With SCAN, we obtain for A15 Nb3Sn (Pm-3n) (+1.5% biaxial strain in the (001) plane) a DOS within ~0.2 eV of EF of 1.192 states/eV per atom.
With GGA-PBEsol, we obtain for Zr2AlN (P63/mmc) a DOS within ~0.2 eV of EF of 0.377 states/eV per atom.
Calculations on elemental tantalum (Im-3m) (+0.5% biaxial strain parallel to (001)) with GGA-PBEsol yield a DOS within ~0.2 eV of EF of 1.311 states/eV per atom, a mean Fermi velocity ⟨vF⟩ of 6.111 10⁵ m/s, an orientationally averaged unscreened plasma frequency of 9.054 eV, an intraband plasma frequency ωp (E ∥ ab) of 9.015 eV, a ħω_p,c of 9.133 eV and a ρ0λ averaged over transport directions of 4.153 10⁻¹⁶ Ω m². Experimentally, unstrained Ta (Im-3m) has a plasma energy of 6.2 eV and a plasma energy of 7.2 eV (295 K, Drude fit).
With GGA-PBE, we obtain for Ta2RuCu (I4/mmm) a DOS within ~0.2 eV of EF of 0.710 states/eV per atom and a mean Fermi velocity ⟨vF⟩ of 4.726 10⁵ m/s.
With r²SCAN, we obtain for ZrNb2C3 (P-3m1) a DOS within ~0.2 eV of EF of 0.292 states/eV per atom, an orientationally averaged unscreened plasma frequency of 5.387 eV, an intraband plasma frequency ωp (E ∥ ab) of 5.532 eV, a ħω_p,c of 5.084 eV, a ρ0λ averaged over transport directions of 12.11 10⁻¹⁶ Ω m² and a product of resistivity and electron mean free path in the ab plane of 11.58 10⁻¹⁶ Ω m².
With SCAN, we obtain for niobium(IV) carbide (P63/mmc) (constrained to the NbN lattice) a DOS within ~0.2 eV of EF of 0.539 states/eV per atom.
Calculations on a (110) slab of NbZrCN (P4/mmm) (9.0-Å-thick slab) with r²SCAN yield a DOS within ~0.2 eV of EF of 0.391 states/eV per atom.
With LAK, we obtain for W2Al3 (I4/mmm) a DOS within ~0.2 eV of EF of 0.384 states/eV per atom.
Calculations on cubic lanthanum dihydride with GGA-PBE yield a DOS within ~0.2 eV of EF of 0.324 states/eV per atom, a mean Fermi velocity ⟨vF⟩ of 5.014 10⁵ m/s, an orientationally averaged unscreened plasma frequency of 3.921 eV and a ρ0λ averaged over transport directions of 17.25 10⁻¹⁶ Ω m². In experiments on LaH2 (Fm-3m), the plasma energy is 3.88 eV (film, ellipsometry).
With WC, we obtain for W3Ni (Pm-3m) a DOS within ~0.2 eV of EF of 0.766 states/eV per atom and a mean Fermi velocity ⟨vF⟩ of 5.491 10⁵ m/s.
Calculations on Al4N3As (R3m) with SCAN yield a DOS within ~0.2 eV of EF of 0.099 states/eV per atom.
With LDA, we obtain for PdAg2Sn (Fm-3m) a DOS within ~0.2 eV of EF of 0.342 states/eV per atom and a mean Fermi velocity ⟨vF⟩ of 9.502 10⁵ m/s.
With optB88-vdW, we obtain for ordered Ge0.5Si1.5C3 (Cm) (+1.2% biaxial strain parallel to (010)) a DOS within ~0.2 eV of EF of 0.131 states/eV per atom.
With r²SCAN, we obtain for Nb2MoN3 (P-6m2) a DOS within ~0.2 eV of EF of 0.368 states/eV per atom.
Calculations on Cu (Fm-3m) with GGA-PBEsol yield a DOS within ~0.2 eV of EF of 0.298 states/eV per atom and a mean Fermi velocity ⟨vF⟩ of 10.86 10⁵ m/s.
With GGA-PBE, we obtain for V3Sb (Pm-3n) (on the lattice of Nb3Sb) (remark: doubtful) a DOS within ~0.2 eV of EF of 0.811 states/eV per atom.
Calculations on ordered In0.5Al0.5As0.5P1.5 (P3m1) with r²SCAN (remark: doubtful) yield a DOS within ~0.2 eV of EF of 0.160 states/eV per atom.
With GGA-PBEsol, we obtain for vacancy-ordered double perovskite Cs2WCl6 (Fm-3m) a DOS within ~0.2 eV of EF of 1.357 states/eV per atom, an arithmetic mean of the Voigt and Reuss shear moduli of 6.40 GPa, an aggregate Young's modulus Y (VRH) of 16.38 GPa, an elastic stiffness c11 of 18.97 GPa, an elastic stiffness c12 of 9.15 GPa and an elastic stiffness c44 of 7.63 GPa.
Calculations on hcp metallic silver (P63/mmc) (at 4.5 gigapascals) with GGA-PBEsol yield a DOS within ~0.2 eV of EF of 0.277 states/eV per atom, a mean Fermi velocity ⟨vF⟩ of 13.35 10⁵ m/s, an orientationally averaged unscreened plasma frequency of 9.202 eV, an intraband plasma frequency ωp (E ∥ ab) of 9.205 eV, a ħω_p,c of 9.196 eV and a ρ0λ averaged over transport directions of 7.977 10⁻¹⁶ Ω m². Experiment gives Ag (Fm-3m) at ambient pressure a plasma energy of 9.17 eV (Drude fit to measured dielectric function) and a plasma energy of 9.2 eV (Drude plasma energy).
With GGA-PBE, we obtain for rock-salt ScS (Fm-3m) a DOS within ~0.2 eV of EF of 0.510 states/eV per atom and a mean Fermi velocity ⟨vF⟩ of 7.446 10⁵ m/s.
With r²SCAN+SOC, we obtain for yttrium dicarbide (P6/mmm) a DOS within ~0.2 eV of EF of 0.424 states/eV per atom, a mean Fermi velocity ⟨vF⟩ of 6.280 10⁵ m/s, an orientationally averaged unscreened plasma frequency of 7.841 eV, an intraband plasma frequency ωp (E ∥ ab) of 8.197 eV, a ħω_p,c of 7.076 eV and a ρ0λ averaged over transport directions of 6.313 10⁻¹⁶ Ω m².
With GGA-PBEsol, we obtain for antiperovskite Sc3AlC (Pm-3m) a DOS within ~0.2 eV of EF of 0.226 states/eV per atom, an arithmetic mean of the Voigt and Reuss shear moduli of 87.74 GPa, an aggregate Young's modulus Y (VRH) of 206.5 GPa, an elastic stiffness c11 of 234.2 GPa, an elastic stiffness c12 of 42.47 GPa and an elastic stiffness c44 of 82.71 GPa.
With GGA-PBEsol, we obtain for TiNbC2 (P4/mmm) a DOS within ~0.2 eV of EF of 0.317 states/eV per atom, a mean Fermi velocity ⟨vF⟩ of 6.305 10⁵ m/s, an arithmetic mean of the Voigt and Reuss shear moduli of 213.2 GPa, an aggregate Young's modulus Y (VRH) of 515.7 GPa, an elastic stiffness c11 of 570.0 GPa and an elastic stiffness c12 of 194.1 GPa.
With r²SCAN, we obtain for a (100) slab of CaMnBi2 (P4/nmm) (6.8-Å-thick slab) (remark: not the ground state) a DOS within ~0.2 eV of EF of 0.598 states/eV per atom, a spin polarization near the Fermi level of 38.17 % and a maximum local spin moment of 3.550 μ_B.
Calculations on α-elemental magnesium with GGA-PBEsol yield a DOS within ~0.2 eV of EF of 0.412 states/eV per atom, a mean Fermi velocity ⟨vF⟩ of 9.920 10⁵ m/s, an orientationally averaged unscreened plasma frequency of 7.750 eV, an intraband plasma frequency ωp (E ∥ ab) of 7.605 eV, a ħω_p,c of 8.031 eV and a ρ0λ averaged over transport directions of 9.374 10⁻¹⁶ Ω m².
Calculations on Cu3Au-type PtCu3 with PBE+SOC yield a DOS within ~0.2 eV of EF of 0.468 states/eV per atom.
Calculations on WC-type NbN (P-6m2) (-1% uniaxial strain along [11-20]) with r²SCAN yield a DOS within ~0.2 eV of EF of 0.081 states/eV per atom, an energy relative to the unstrained structure of 1.786 meV per atom and a σ (uniaxial, tension positive) of -5.351 GPa.
Calculations on bcc elemental rubidium with GGA-PBE yield a DOS within ~0.2 eV of EF of 0.892 states/eV per atom and a mean Fermi velocity ⟨vF⟩ of 7.301 10⁵ m/s.
With LDA, we obtain for dihafnium silicide (I4/mcm) a DOS within ~0.2 eV of EF of 0.420 states/eV per atom.
Calculations on Ti2InC MAX phase (+2% biaxial strain parallel to (0001)) with GGA-PBE yield a DOS within ~0.2 eV of EF of 0.312 states/eV per atom.
With PBE+rVV10L, we obtain for ScPt (Pm-3m) (constrained to the ScRu lattice) a DOS within ~0.2 eV of EF of 0.599 states/eV per atom, a mean Fermi velocity ⟨vF⟩ of 7.419 10⁵ m/s, an orientationally averaged unscreened plasma frequency of 7.619 eV and a ρ0λ averaged over transport directions of 6.728 10⁻¹⁶ Ω m².
Calculations on aluminium (Fm-3m) (+1.6% biaxial strain parallel to (111)) with AM05 yield a DOS within ~0.2 eV of EF of 0.394 states/eV per atom, a mean Fermi velocity ⟨vF⟩ of 14.75 10⁵ m/s, an orientationally averaged unscreened plasma frequency of 12.43 eV, an intraband plasma frequency ωp (E ∥ ab) of 12.57 eV, a ħω_p,c of 12.13 eV and a ρ0λ averaged over transport directions of 5.046 10⁻¹⁶ Ω m². In the lab, unstrained Al (Fm-3m) shows a plasma energy of 12.5 eV (Drude fit to optical data), a plasma energy of 14.98 eV, a plasma energy of 15.3 eV (Drude fit to optical data) and a product of resistivity and mean free path of 7.6 10⁻¹⁶ Ω m² (single crystal, by Fuchs' model, residual resistivity against thickness).